First-principles data

AmPd2 (Fd-3m) | r2SCAN | Am 6d orbital occupancy per atom 1.8 | occupied Am 6d band center relative to the Fermi level -2.80 eV | Am 5f orbital occupancy per atom 6.7 | occupied Am 5f band center relative to the Fermi level -0.50 eV | Pd 4d orbital occupancy per atom 9.3 | occupied Pd 4d band center relative to the Fermi level -2.89 eV
glassy Sc–O (40 at.% Sc and 60 at.% O), Al substitutional on Sc, site-mean value, Fermi energy at the valence band edge, chemical potentials from face-centered cubic aluminum and hexagonal close-packed scandium | r2SCAN (remark: the same calculation in HSE06 failed its lab check; a learned potential made the glass) | ΔEf (charge state +1) 1.46 eV | ΔEf (charge state 0) 1.77 eV | ΔEf (charge state -1) 5.90 eV
monoclinic ZnFe(PO4)2 (P21/m, No. 11) | r²SCAN+U | elastic stiffness constant C46 12.0 GPa
ilmenite NiTiO3 (R-3, No. 148) | HISS (remark: not the ground state) | calculated largest gap near EF 4.961 eV | calculated gap between the highest occupied and lowest unoccupied levels 4.961 eV | maximum site-projected spin moment 1.768 Bohr magnetons; vs experiment: ordered moment 2.25 μB (ilmenite, for Ni)
tetragonal Zr2FeGe2 (P4/mbm, No. 127) | r2SCAN | Zr 4d orbital occupancy per atom 3.2 | occupied Zr 4d band center relative to the Fermi level -2.28 eV | Fe 3d orbital occupancy per atom 6.7 | occupied Fe 3d band center relative to the Fermi level -2.45 eV | Ge 4s orbital occupancy per atom 1.3 | occupied Ge 4s band center relative to the Fermi level -9.45 eV
LuIr3Sn2 (P6mm) | r2SCAN | ρ 13.77 g/cm3 | atomisation energy per atom 5.85 eV/atom | total density of states (TDOS) at EF 0.29 per eV per atom
rhombohedral Mn2Pd4GaSb (R-3m, No. 166) | r2SCAN | Mn 3d orbital occupancy per atom 5.5 | occupied Mn 3d band center relative to the Fermi level -3.47 eV | Pd 4d orbital occupancy per atom 9.4 | occupied Pd 4d band center relative to the Fermi level -3.57 eV | Ga 4s orbital occupancy per atom 1.2 | occupied Ga 4s band center relative to the Fermi level -7.40 eV
orthorhombic La2BiInO7 (Imma, No. 74) | r2SCAN | shear modulus of elasticity 71.6 GPa | elastic modulus 185 GPa | Poisson ratio 0.30 | ρ 7.28 g/cm3 | bulk modulus B 151 GPa | universal elastic anisotropy (AU) 0.01
chalcostibite-type CuSbSe2, Sb-on-Cu antisite, under the most favorable growth conditions for the defect | r²SCAN+rVV10 with HSE06 band edges (remark: further charges may be stable) | defect formation energy ΔHD,q (q = +2, EF = EV) 0.71 eV | defect formation energy ΔHD,q (q = +1, EF = EV) 1.88 eV | defect formation energy ΔHD,q (q = 0, EF = EV) 3.07 eV
tetragonal GaAl2N3 (I4/mmm, No. 139), (001) biaxial strain, ε = -1.6% | r2SCAN | V/N 8.5 Å³/atom
rhombohedral Li2CaMnCl6 (R3, No. 146) | r²SCAN+SOC | spin-only saturation magnetization μ₀M_s 0.27 T
tetragonal RaMnI4 (I41/amd, No. 141) | r²SCAN+U+rVV10 | E_hull 89 meV per atom | ρ 4.41 g/cm3 | heat of formation with spin-orbit effects included -1.349 eV/atom
orthorhombic CsK2PtO2 (Pnnm, No. 58) | r²SCAN+rVV10 | ⟨q_Bader⟩(Cs) 0.79 e | ⟨q_Bader⟩(K) 0.79 e | ⟨q_Bader⟩(Pt) -0.02 e | ⟨q_Bader⟩(O) -1.18 e
brucite Mg(OH)2 (P-3m1, No. 164) | rVV10 | aggregate shear modulus 39.4 GPa | polycrystalline Young's modulus E 95.3 GPa | isotropic Poisson's ratio 0.210 | elastic modulus C11 160 GPa | elastic modulus C12 46.8 GPa | elastic modulus C13 15.3 GPa; vs experiment: shear modulus 35.8 GPa (Brillouin elastic constants), C11 156.7 GPa (brucite, trigonal, single crystal, 300 K, Brillouin scattering), C12 44.4 GPa (brucite (CdI2-type, trigonal), single crystal, 300 K, Brillouin spectroscopy), C13 12 GPa (brucite, trigonal, single crystal, 300 K, Brillouin scattering)
A15 Mo3Si (Pm-3n) | HISS | calculated band-gap energy 0.00 eV; vs experiment: band gap 0 eV (a metal, no gap)
GaN (P42/mnm) | PBEsol (remark: without LO-TO splitting) | ω_max(Γ) 730 1/cm; vs experiment: GaN (F-43m): highest zone-centre phonon 552 cm⁻¹
TiN(001) film on In0.5Ga0.5As(001) substrate, S on the As site at the interface, 1.44·10¹⁴ at./cm² | HSE06 (remark: the reference site may not be converged; an idealized interface; the same calculation in r2SCAN failed its lab check on Si and Ge) | energy of segregation to the interface from within In0.5Ga0.5As -1.29 eV
monoclinic Ag2In2Se3S (C2, No. 5), In-on-Ag antisite, under the most favorable growth conditions for the defect | r²SCAN+rVV10 with HSE06 band edges (remark: further charges may be stable) | defect formation energy at mid-gap 0.66 eV
1L WS2 with an amorphous Be0.9Si0.1O1.1 overlayer | r²SCAN with hybrid band edges (remark: a learned potential made the glass; this method failed its lab check) | CBO (Be0.9Si0.1O1.1 − WS2) 3.267 eV | VBO (WS2 − Be0.9Si0.1O1.1) 3.126 eV
beryl (Be3Al2Si6O18) | r2SCAN | heat capacity per unit mass at constant volume and 298 K 0.792 J/g·K
cubic Na3TeF (Pm-3m, No. 221), (001) biaxial strain, ε = +0.5% | revTPSS | average electron effective mass 0.24 m₀
tetragonal Cd2GeS4 (I-42m, No. 121) | r²SCAN+rVV10 | shortest Ge–S bond length 2.22 Å | shortest Cd–S bond length 2.53 Å
triclinic SrV2(AsO4)2F2 (P1, No. 1) | r²SCAN+U | formation energy -2.36 eV/atom
monoclinic La2CoGe (P21/m, No. 11) | r2SCAN | mean atoms-in-molecules (AIM) basin volume for La 25.5 Å^3 | mean atoms-in-molecules (AIM) basin volume for Co 23.6 Å^3 | mean atoms-in-molecules (AIM) basin volume for Ge 29.1 Å^3
tetragonal DyBi2O4I (P4/mmm, No. 123), Bi-on-Dy antisite | r²SCAN with HSE06 band edges (remark: further charges may be stable) | 0–0 transition energy for electron capture starting from charge state +1 2.01 eV | average phonon energy for electron capture in charge state +1 64 meV
orthorhombic NiIrGe2 (Pmn21, No. 31) | r2SCAN | Ni 3d contribution to N(EF) in states per eV per Ni atom 0.14 | Ir 5d contribution to N(EF) in states per eV per Ir atom 0.19 | Ge 4s contribution to N(EF) in states per eV per Ge atom 0.021 | Ge 4p contribution to N(EF) in states per eV per Ge atom 0.11
MgZnGeO4 (Imma) | r2SCAN | slope of Eg versus pressure 31.9 meV/GPa | calculated volumetric deformation potential of the energy gap -5.93 eV | calculated change in the smallest direct energy gap per unit volumetric strain -5.93 eV | bulk modulus B 186 GPa
orthorhombic Mn2GaV2Se8 (Imm2, No. 44) | r2SCAN | bulk modulus B 51 GPa
monoclinic Li4NiGeO6 (C2, No. 5) | r²SCAN+U | Ge quadrupolar coupling constant CQ (absolute value) 7.02 MHz | position of the highest-frequency peak in the germanium NQR spectrum 1.16 MHz
V5Ga3 (I4/mcm) | r2SCAN | mean atoms-in-molecules (AIM) basin volume for V 12.1 Å^3 | mean atoms-in-molecules (AIM) basin volume for Ga 17.4 Å^3
hexagonal BaGeTeO6 (10-13) (P-6c2, No. 188) | r²SCAN+rVV10 | surface energy σ 1.12 J/m^2
rhombohedral Li3TaS3Te (R3m, No. 160) | HSE06 | calculated Eg^dir 3.785 eV | directional harmonic mean hole mass ⟨1/mh*⟩⁻¹ 1.743 m₀